Calculated properties

At the B1WC level, gallium sesquisulfide (Ga2S3) (space group #44) (+1% equibiaxial strain in (001), other strain components zero) shows a calculated band gap of 2.50 eV. In the lab, unstrained Ga2S3 (α) shows a band gap of 3.42 eV (77 K, transmission and reflectivity). At the r2SCAN + spin-orbit coupling level, Li4ZrTiO6 (space group C2) shows a valence spin splitting of 3 meV and a conduction spin splitting of 0.00 meV. At the DFT (LDA) level, LaHBrI (space group #160) (in the unit cell of LaFBrI) shows a lowest optical phonon at the zone centre (negative if imaginary) of 85.34 cm⁻¹. According to DFT-HSE06, gupeiite (triiron silicide) (remark: doubtful) has a volume of 12.0 Å³/atom. Experiment gives it a volume of 11.34 Å³/atom (diffraction). According to r2SCAN+rVV10, Rb2K3AuP2 (space group #194) has an energy above hull of 0.0 meV/atom, a cohesive energy of 2.39 eV/atom, a density of 3.42 g/cm³ and a formation energy with spin-orbit coupling of -0.479 eV/atom. According to r2SCAN+U, Mg2MnWO6 (space group #14) has a Neel temperature of 8.8 K, a mean field temperature of 12 K, a Curie Weiss temperature of -17 K, a magnon bandwidth of 1.5 meV, a fastest magnon speed of 1.0 km/s and a slowest magnon speed of 0.42 km/s. According to r2SCAN+U+rVV10, CoMnO4 (space group #26) has a hole mass within layers of 3.7 m_e, a hole density of states mass of 6.4 m_e, an effective density of valence states at 300 K of 4e+20 per cm³, a distance to the next valence band of its spin of 0.03 eV and a distance to the valence top of the other spin of 0.14 eV. According to DFT-r2SCAN, HfPb (space group #63) has a density of 13.12 g/cm³, a mean distance to the nearest neighbour of 2.988 Å, a lattice constant a of 4.173 Å, a lattice constant b of 10.96 Å, a lattice constant c of 4.271 Å and a mean distance from the Hf site to its 9 nearest neighbours of 3.091 Å. According to DFT-r2SCAN, ScMg2Ge2 (space group #164) has a volume of 21.2 Å³/atom. According to r2SCAN+rVV10 with HSE06 band edges, the cubic CdSe(110)/AlAs(100) interface has a valence offset (film less substrate) of -0.36 eV and a conduction offset (film less substrate) of -0.95 eV. At the PET-OMAD-S (machine-learned potential) level, a neutral Cu vacancy (next to 10 Au and 2 Cu) in Au5Cu3 (space group Cmmm) (32-atom cell, Au-rich) shows a formation energy of 0.47 eV. According to PET-OMat-S (machine-learned potential), CdSnZn2Te4 (space group #82) (remark: doubtful: the cell is unstable against strain in DFT) has an elastic constant C44 of 8.79 GPa, a Poisson's ratio (Hill average) of 0.405, a longitudinal speed of sound in a polycrystal of 2.904 km/s, a transverse speed of sound in a polycrystal of 1.162 km/s and an elastic Debye temperature of 119.7 K. At the r2SCAN+rVV10 level, a Sr4P2O(001)/trigonal GeO2(10-11) stack shows a shortest distance across of 2.27 Å. According to r2SCAN+rVV10, C12H13CsO9 (space group P-1) has an energy above hull of 151 meV/atom, a cohesive energy of 4.95 eV/atom and a density of 2.19 g/cm³. According to DFT-r2SCAN, WNiIr2 (space group Pmmm) has a permittivity at 633 nm (ε1) of 3.2 and a permittivity at 633 nm (ε2) of 38. At the DFT-r2SCAN level, LaFe5As3 (space group #63) shows a net magnetic moment of 1.49 μB/atom. According to r2SCAN+rVV10, SrCa2Sb2 (space group #164) has a nearest neighbours (Ca–Sb) of 3.09 Å and a nearest neighbours (Sr–Sb) of 3.50 Å. At the r2SCAN+U level, CuFe5(PO4)6 (space group #146) shows a formation energy of -2.06 eV/atom. According to r2SCAN+rVV10, C20H14BrClN2O2 (space group #2) has an energy above hull of 299 meV/atom, a cohesive energy of 5.20 eV/atom and a density of 1.68 g/cm³. At the DFT-r2SCAN level, LaPd4Au (space group #216) shows an interband ε2 (3 eV) of 14 and an interband ε2 (5 eV) of 9.2. At the PET-OMat-S (machine-learned potential) level, Sr2CaZr3N6 (space group #12) shows a shear modulus (Hill average) of 107.8 GPa, a Young's modulus (Hill average) of 260.5 GPa, a highest zone-centre vibration of the computed cell of 581.0 cm⁻¹, an energy of mixing from CaZrN2 and SrZrN2 in the R-3m structure of 11.47 meV/atom, a Poisson's ratio (Hill average) of 0.208 and a longitudinal speed of sound in a polycrystal of 7.271 km/s. According to DFT-r2SCAN, Sc4Pt4Bi3Sb (space group #215) has a shear modulus (Hill average) of 50.21 GPa, a Young's modulus (Hill average) of 131.1 GPa, a highest zone-centre vibration of the computed cell of 238.4 cm⁻¹, an energy of mixing from ScPtSb and ScPtBi in the F-43m structure of 1.103 meV/atom, a Poisson's ratio (Hill average) of 0.306 and a longitudinal speed of sound in a polycrystal of 4.129 km/s. According to DFT-r2SCAN, MgPd2In (space group #63) has a reflectance (450 nm) of 36 %, a reflectance (550 nm) of 56 %, a reflectance (633 nm) of 75 % and a reflectance (650 nm) of 78 %. According to DFT-r2SCAN, SrSiTeO6 (space group #149) has a rms displacement along one axis at 0 K (Sr) of 0.040 Å, a rms displacement along one axis at 0 K (Si) of 0.041 Å, a rms displacement along one axis at 0 K (Te) of 0.029 Å and a rms displacement along one axis at 0 K (O) of 0.053 Å.